LDA run on SRO [P6_3/mmc, #194] finished: DOS within ~0.4 eV of EF = 0.598 states/eV per atom, largest local spin magnetic moment μ_spin = 0.005 Bohr magnetons [expt.: SrRuO3 (Pnma): ordered moment = 1.4 μB (for Ru, neutron powder diffraction)]
r2SCAN run on AlCoS3 [Pnma, #62] finished: net spin moment = 0.0 Bohr magnetons per atom
r2SCAN run on As4Ni3RhSr2 [P-4m2, #115] finished: density = 7.13 g/cm³
r2SCAN run on BiInO2 [P6_3/mmc, #194], -3.6% biaxial strain in the (11-20) plane, other dimensions held finished: softest optical mode frequency at q = 0 (negative if unstable) = 18.73 cm⁻¹
r²SCAN+rVV10 run on K2NaHTe [P4/mmm] finished: Vzz at the Te nucleus = -11.8 ×10²¹ V/m², EFG asymmetry parameter η at the Te site = 0.00
r2SCAN run on Ga6Mg2Rh [P-3m1, #164] finished: formation energy = -0.3 eV atom⁻¹
HSE12s run on CClO2Pb [C2/m, #12] finished: calculated direct band gap = 4.632 eV
r2SCAN run on CsP3Si2 [C2/c, #15] finished: energy above the ground-state hull = 0.0 meV per atom, cohesive energy = 3.81 eV atom⁻¹, density = 3.17 g/cm³